Simulation summary

PbB2F8 [P-3m1, No. 164] by HSE06+BSE → binding energy Eb of the lowest-energy direct exciton 1.423 eV, lowest bright exciton energy 6.247 eV, refractive index at λ = 589 nm from the Bethe–Salpeter equation 1.586
Ba2SrCa [P4mm, No. 99], (110) facet, t_film = 10.1 Å by r2SCAN meta-GGA → ⟨dNN⟩ 4.022 Å, slab thickness d between the centres of the outermost atoms 7.185 Å, closest atom–atom distance 3.905 Å
monoclinic UMo5O16 by r2SCAN+U → net magnetic moment μ 0.0 μ_B/atom
Ag3GaAl6 [P-3m1, No. 164] by r2SCAN meta-GGA → ε″ (interband, 3 eV) 9.4, ε″ (interband, 5 eV) 2.1
Fe6Sn3SiGe2 [Immm, No. 71] by r2SCAN meta-GGA → K0 182 GPa
C6H4Cl2N2Ni [Pnma, No. 62] by r2SCAN+rVV10 → average QTAIM atomic volume of Ni 9.8 Å³, average QTAIM atomic volume of C 10.3 Å³, average QTAIM atomic volume of N 18.2 Å³, average QTAIM atomic volume of H 6.0 Å³, average QTAIM atomic volume of Cl 25.9 Å³
Ba2Ir2Ga2B [C2/m, No. 12] by r2SCAN meta-GGA → bare conduction-electron plasma energy Ep 2.92 eV, lowest principal unscreened plasma frequency 2.61 eV, lowest plasmon frequency 11.79 eV, solar-weighted absorptance of an optically thick sample 57 %, visible transmittance T_vis at a film thickness of 10 nm 36 %, spectral width of the hyperbolic regime 0.00 eV
Sc3CoRu2Ga3 [P-62m, No. 189] by r2SCAN meta-GGA → main component Vzz of the EFG tensor at Sc 1.63 ×10²¹ V/m², Sc-site field-gradient asymmetry parameter 0.25, Sc quadrupolar coupling constant CQ (absolute value) 8.69 MHz, position of the highest-frequency peak in the scandium NQR spectrum 1.85 MHz, main component Vzz of the EFG tensor at Co 9.90 ×10²¹ V/m², Co-site field-gradient asymmetry parameter 0.00
Y2ScAl2 [P4/mbm, No. 127] by r2SCAN meta-GGA → reflectance at a wavelength of 450 nm 47 %, reflectance at a wavelength of 550 nm 44 %, reflectance at a wavelength of 633 nm 52 %, reflectance at a wavelength of 650 nm 55 %
P2S7 [P-1, No. 2] by r2SCAN with spin–orbit coupling → r2SCAN-calculated gap including spin-orbit effects 2.04 eV
Ba3V2S8 [R-3m] by r2SCAN+rVV10 (remark: has imaginary modes) → phonon ω_min (imaginary modes negative) -35 cm⁻¹, phonon cutoff frequency 555 cm⁻¹, highest LO phonon frequency at Γ 554 cm⁻¹
Au5Cd [P-62m, No. 189] by r2SCAN meta-GGA → average volume per atom 18 A^3/atom
Gd2Ir2Be [Immm] by r2SCAN meta-GGA → shortest Ir–Be bond length 2.36 Å, shortest Gd–Ir bond length 2.94 Å
Fd-3m La2Hf2O7(110) on R-3m RbNdSe2(0001) by r2SCAN+rVV10 → work of separation (WoS) 0.55 J m⁻², minimum interfacial distance 2.73 Å, interfacial dipole 1.85 eV
Ba2YAlSe5 [P-1, No. 2], Cr_Y defect, defect formation energy minimized over growth conditions by r2SCAN+rVV10 with HSE06 band edges (remark: further charges may be stable) → defect formation energy at the valence band maximum (q = +2) 0.83 eV, defect formation energy at the valence band maximum (q = +1) 0.47 eV, defect formation energy at the valence band maximum (q = 0) 0.66 eV, defect formation energy at the valence band maximum (q = -1) 2.41 eV, defect formation energy at the valence band maximum (q = -2) 5.06 eV
vacancy-ordered double perovskite Rb2PtBr6 [Fm-3m, No. 225] by r2SCAN+rVV10 shifted to the HSE06 gap → long-wavelength refractive index 2.11, clamped-ion dielectric permittivity ε(∞) 4.45, index of refraction at 589 nm 2.29, lowest photon energy with direct absorption coefficient α_dir ≥ 1 μm⁻¹ 2.73 eV, theoretical E_onset − Eg 0.65 eV, lowest photon energy with direct absorption coefficient α_dir ≥ 10 μm⁻¹ 2.89 eV
perovskite CaTcO3, temperature: 300 K by r2SCAN meta-GGA → Λ_median of heat-carrying phonons 36 nm, κ-weighted median phonon speed 3.7 km s⁻¹, median relaxation time of heat-carrying phonons 8.1 ps
1T-PtS2 [P-3m1, No. 164], temperature: 300 K by r2SCAN+rVV10 → phononic part of the thermal conductivity for heat flow along the crystallographic a axis 130 W m-1 K-1, lattice thermal conductivity along the b axis 130 W m-1 K-1, κ_lat (c axis) 5.9 W m-1 K-1 [experiment: PtS2 (P-3m1): thermal conductivity = 85.6 W/(m K) (film, 4 nm, in the basal plane, 295 K, optothermal Raman)]
PdPt5As [P4/mmm] by r2SCAN meta-GGA → ε″ (interband, 3 eV) 13, ε″ (interband, 5 eV) 6.1
CoFe [Pm-3m], (110) surface, 5.9 Å film by MEAM (force field) → E_surf 2.5 J m⁻²
TaV2 [I4/mmm, No. 139] by HSE06 hybrid DFT → N(E) within ~0.2 eV of EF 1.034 states/eV per atom, Fermi-surface average of vF 4.228 10⁵ m/s
La3CoSb [Pm-3m, No. 221] by r2SCAN+rVV10 → lightness (L*) 71, CIELAB a* (+ red, − green) -2, b* -2, chroma (C*ab) 3
Hf2SnVSe8 [P3m1, No. 156] by rVV10 → ΔEf -0.8 eV/atom
Gd3Au4Al2 [C2/m, No. 12] by r2SCAN meta-GGA → per-atom electron population of the occupied Al(3p) states 2.5, centre of gravity of the occupied Al 3p states with respect to the Fermi energy -2.81 eV
Im-3m Ta(100) on a P41212 TeO2(101) substrate by r2SCAN+rVV10 with HSE06 band edges (remark: this method failed a lab check: a barrier's change between two metals on one substrate) → Ec − EF at the interface 1.74 eV, EF − Ev at the interface 2.38 eV
orthorhombic CaCl2 [Pnnm, No. 58], positive charge carriers (holes) by HSE06 with spin–orbit coupling → maximum S²σ/τ at 300 K 18 ×10¹⁰ W/(m K² s), maximum S²σ/τ at 600 K 34 ×10¹⁰ W/(m K² s), maximum S²σ/τ at 900 K 38 ×10¹⁰ W/(m K² s)
CsTl2MnCl5 [I4/mcm, No. 140] by r2SCAN+U+rVV10 → phonon cutoff frequency 328 cm⁻¹, highest LO phonon frequency at Γ 328 cm⁻¹, ⟨ωph⟩ 108 cm⁻¹, Debye characteristic temperature from the first moment of the phonon spectrum 208 K, largest phonon band gap 120 cm⁻¹, E_ZPE 20.1 meV per atom
In2Ta2NbSe6 [R32, No. 155] by r2SCAN meta-GGA → Ta quadrupolar coupling constant CQ (absolute value) 650 MHz, position of the highest-frequency peak in the tantalum NQR spectrum 139 MHz, main component Vzz of the EFG tensor at Nb -4.06 ×10²¹ V/m², Nb-site field-gradient asymmetry parameter 0.00, Nb quadrupolar coupling constant CQ (absolute value) 31.4 MHz, position of the highest-frequency peak in the niobium NQR spectrum 5.23 MHz
V4Mo3O19 [P21/m, No. 11] by r2SCAN+rVV10 → ΔEf -2.3 eV/atom
C9H6N2S [P-1, No. 2] by r2SCAN+rVV10 → electron density-of-states effective mass 4.5 m_0, conduction band effective density of states Nc at 300 K 2.4e+20 per cm³, splitting between the lowest and second-lowest conduction bands 0.01 eV, hole eff. mass 3.9 m_0, mdh* 4.8 m_0, effective density of states in the valence band at 300 K 2.6e+20 per cm³
CeOsGeH2 [Cmcm, No. 63] by r2SCAN meta-GGA → magnetisation μ0M 0.15 T, Fermi-level spin polarization 58 %
In0.3125Ga0.6875As0.875P0.125/In0.1875Al0.8125As0.5P0.5 on GaAs(001) by HSE06 with spin–orbit coupling → conduction band lineup (In0.1875Al0.8125As0.5P0.5 measured from In0.3125Ga0.6875As0.875P0.125) 0.276 eV, valence band lineup (In0.3125Ga0.6875As0.875P0.125 measured from In0.1875Al0.8125As0.5P0.5) 0.724 eV, theoretical Eg(In0.3125Ga0.6875As0.875P0.125) 1.020 eV, theoretical Eg(In0.1875Al0.8125As0.5P0.5) 2.020 eV